DFT results

Task: estimate the r2SCAN meta-GGA result for HfGe2 on InGaAs2(001).
Answer: energy per unit interface area -0.227 J/m²

Task: estimate the r²SCAN+rVV10 with HSE06 band edges result for Cd vacancy in MgCd4Te5 (I-4m2) (site 4e at 0 0 0.2) (remark: further charges may be stable).
Answer: number of unpaired electrons per defect of charge +2 0.00, number of unpaired electrons per defect of charge 0 0.00, number of unpaired electrons per defect of charge -1 1 and number of unpaired electrons per defect of charge -2 0.00

Q: What does r2SCAN meta-GGA give for Cs2Sb3O(PO4)3 (P-1)?
A: The V/N is 18 Å3/atom.
Experiment gives it a volume of 17.13 Å³/atom (302 K, diffraction).

Q: What does AK13 give for trigonal InGa<sub>2</sub>Al<sub>3</sub>As<sub>6</sub> (P3m1) (+1.6% uniaxial strain along [11-20], other dimensions held)?
A: The directional harmonic mean hole mass ⟨1/m<sub>h</sub>*⟩⁻¹ is 0.368 m₀.

Q: What does r2SCAN meta-GGA give for orthorhombic HoRuB<sub>4</sub> (Pbam)?
A: The partial DOS of Ho 5d states at E<sub>F</sub> per eV and Ho atom is 0.11, the partial DOS of Ru 4d states at E<sub>F</sub> per eV and Ru atom is 0.38 and the partial DOS of B 2p states at E<sub>F</sub> per eV and B atom is 0.071.

Q: What does r2SCAN meta-GGA give for hexagonal Mn5Si3 (P63/mcm) (at 300 K) (remark: metallic, and in good metals electrons carry most of the heat; the lattice part leaves out scattering by electrons, so may be too high)?
A: The a-axis phonon thermal conductivity κ<sub>ph</sub> is 7.0 W/m-K, the κ<sub>L</sub>,b is 7.0 W/m-K and the LTC along the c-axis is 12 W/m-K.
Experiment gives it a thermal conductivity of 6.699 W/(m K) (293 K) and a thermal conductivity of 6.69 W/(m K) (293 K).

Q: What does r²SCAN shifted to the HSE06 gap + spin-orbit coupling give for PbIF (P4/nmm)?
A: The refractive index at 589 nm (E ⊥ c) is 2.76 and the refractive index n<sub>c</sub> at 589 nm is 2.33.

Q: What does HSE06 hybrid DFT give for interstitial C in amorphous Y2O3 (mean over sites) (remark: this method failed its lab check; a learned potential made the glass; often metastable)?
A: The (+/0) donor level above the valence band is 3.54 eV and the (+/0) donor level below the conduction band is 1.62 eV.

Task: estimate the HSE06+D3 result for orthorhombic SbICl<sub>2</sub> (Pnma).
Answer: frequency of the highest optical mode at Γ calculated with the HSE06 hybrid functional, neglecting LO–TO splitting 340 cm⁻¹, HSE06 intensity of the strongest IR band as a share of the total IR intensity 40 %, integrated molar absorption coefficient of the strongest IR line at the HSE06 level 258 km/mol per formula unit, total IR intensity per unit volume (HSE06) 5.16 km/mol per Å³ and HSE06 frequency of the most intense IR mode 282 cm⁻¹

Q: What does r2SCAN meta-GGA give for CaBe2(PO4)2 (P21/c)?
A: The P 3p electron count per atom (filled states) is 1.1, the DOS-weighted average of E − E<sub>VBM</sub> over occupied P 3p states is -5.16 eV, the O 2p electron count per atom (filled states) is 5.1 and the DOS-weighted average of E − E<sub>VBM</sub> over occupied O 2p states is -2.78 eV.

Q: What does r2SCAN meta-GGA give for trigonal Li<sub>3</sub>PuAs<sub>2</sub> (P-3m1)?
A: The shortest Li–As bond length is 2.57 Å, the d<sub>NN</sub>(Li–Li) is 2.66 Å and the shortest Pu–As bond length is 3.02 Å.

Q: What does r2SCAN meta-GGA give for hexagonal Ca<sub>5</sub>Ir<sub>19</sub>P<sub>12</sub> (P-62m)?
A: The formation energy from the elements is -0.8 eV/atom.